Calculated properties

Within HISS, Co5Pd (P-3m1) is found to have a computed electronic band gap of 0.0 eV. Ag2BrCl2Rb (P2_1/m) was studied in DFT-HSE06, where its computed electronic band gap equals 3.2 eV. Within DFT-HSE06, GeLiNbOs (F-43m) is found to have a computed electronic band gap of 0.9 eV. Within DFT-HSE06, Bi2CaGd3NaO13Te2 (C2/m) is found to have a computed electronic band gap of 1.9 eV. Within r²SCAN+SOC, Ti4Ni4In2BiSb (I-4) (-1.5% biaxial strain in the (001) plane, other dimensions held) is found to have a computed electronic band gap of 0.5 eV. GaS8W4 (F-43m) was studied in DFT-HSE06, where its computed electronic band gap equals 0.5 eV. C4NNb5 (R-3m) (at 2.5 GPa) was studied in DFT-HSE06, where its computed electronic band gap equals 0.0 eV. F21Rb5Zr4 (P2_1) was studied in DFT-HSE06, where its computed electronic band gap equals 8.2 eV. Ga2InN3 (Cm) was studied in r²SCAN+rVV10, where its computed electronic band gap equals 1.1 eV. SeTi3 (Cmcm) was studied in PBEsol+SOC, where its computed electronic band gap equals 0.0 eV. Within DFT-HSE06, As6Hf4PbSn (I-42m) ((100)-plane biaxial strain: -0.8%) is found to have a computed electronic band gap of 0.0 eV. F13Ge2Sc2Te (P-1) was studied in r²SCAN+rVV10, where its computed electronic band gap equals 0.0 eV. Within DFT-HSE06, Gd3O24Y13 (C2) is found to have a computed electronic band gap of 5.5 eV. Cl9NaRb3Ti2 (Cm) was studied in DFT-HSE06, where its computed electronic band gap equals 0.9 eV. Experimentally, unstrained Li3N (P6/mmm) has a band gap of 2.2 eV (300 K). trilithium nitride (Pm-3m) (under uniaxial strain of -2% in the [001] direction) was studied in DFT-HSE06, where its computed electronic band gap equals 1.7 eV. Within DFT-HSE06, Bi3Pt2Sb (P2_1) is found to have a computed electronic band gap of 0.0 eV. AgHfZr (P4/nmm) was studied in rev-vdW-DF2, where its computed electronic band gap equals 0.0 eV. Al3FeN4 (P6_3mc) was studied in DFT-PBEsol, where its computed electronic band gap equals 0.9 eV. W3CrB2 (Fmm2) was studied in DFT-r2SCAN, where its computed electronic band gap equals 0.0 eV. As measured, unstrained IrU (P21/c) has a band gap of 0 eV (a metal, no gap). IrU (P2_1/c) (under uniaxial strain of +1.5% in the [010] direction) was studied in DFT-HSE06, where its computed electronic band gap equals 0.0 eV. CaMgC4 (Cmmm) was studied in DD-r²SCANH, where its computed electronic band gap equals 4.4 eV. AsF4K (C2) was studied in M11-L, where its computed electronic band gap equals 5.3 eV. Within HSE06+D3(BJ), BrCl2Y (P1) is found to have a computed electronic band gap of 5.2 eV. caesium dichlorobromide (R-3m) was studied in HISS, where its computed electronic band gap equals 4.5 eV.